{"formula": "DyAsO4 (I41/amd, 24 atoms per cell, diffraction)", "source": "measured", "conventional cell volume": "314.5 Å³, or 13.10 Å³ per atom"}
{"formula": "TlMnF3 (cubic perovskite, Pm-3m, Z = 1, single crystal, 298 K)", "source": "measured", "conventional cell volume": "76.8 Å³, or 15.36 Å³ per atom"}
{"formula": "SbCNCl4O (P63/m, 48 atoms per cell, diffraction)", "source": "measured", "conventional cell volume": "1174 Å³, or 24.45 Å³ per atom"}
{"formula": "Mn3WO6 (R-3, hexagonal axes, 60 atoms per cell, diffraction)", "source": "measured", "conventional cell volume": "717.7 Å³, or 11.96 Å³ per atom"}
{"formula": "GaFe2Co (Fm-3m, Z = 4, diffraction)", "source": "measured", "conventional cell volume": "191.8 Å³, or 11.99 Å³ per atom"}
{"formula": "CsLiTiF6 (Pbcn, 72 atoms per cell, 295 K, diffraction)", "source": "measured", "conventional cell volume": "1133 Å³, or 15.73 Å³ per atom"}
{"formula": "Fe3B (low-temperature, tetragonal, I-4, Z = 8)", "source": "measured", "conventional cell volume": "322.6 Å³, or 10.08 Å³ per atom"}
{"formula": "PtSn (NiAs type (B8), P63/mmc, Z = 2)", "source": "measured", "conventional cell volume": "79.58 Å³, or 19.90 Å³ per atom"}
{"formula": "Cu2ZnSnS4 (kesterite, I-4, Z = 2, 298 K, powder XRD)", "source": "measured", "conventional cell volume": "319.9 Å³, or 20.00 Å³ per atom"}
{"formula": "CaFe4As3 (Pnma, 32 atoms per cell, 80 K, diffraction)", "source": "measured", "conventional cell volume": "512 Å³, or 16.00 Å³ per atom"}
{"formula": "Sr2VO4 (tetragonal K2NiF4-type, I4/mmm, 14 atoms per cell, ceramic, powder diffraction)", "source": "measured", "conventional cell volume": "184.8 Å³, or 13.20 Å³ per atom"}
{"formula": "HfAl2 (P63/mmc, Z = 4, powder X-ray diffraction)", "source": "measured", "conventional cell volume": "206.3 Å³, or 17.19 Å³ per atom"}
{"formula": "Th3Sb4 (I-43d, 28 atoms per cell)", "source": "measured", "conventional cell volume": "821.6 Å³, or 29.34 Å³ per atom"}
{"formula": "B (α-rhombohedral, R-3m, hexagonal axes, 36 atoms per cell, hexagonal cell)", "source": "measured", "conventional cell volume": "262.2 Å³, or 7.28 Å³ per atom"}
{"formula": "LaNiIn (Fe2P type, P-62m, Z = 3)", "source": "measured", "conventional cell volume": "202.5 Å³, or 22.50 Å³ per atom"}
{"formula": "Mg3Si2O5(OH)4 (lizardite 2H1, P63cm, Z = 2)", "source": "measured", "conventional cell volume": "357 Å³, or 9.92 Å³ per atom"}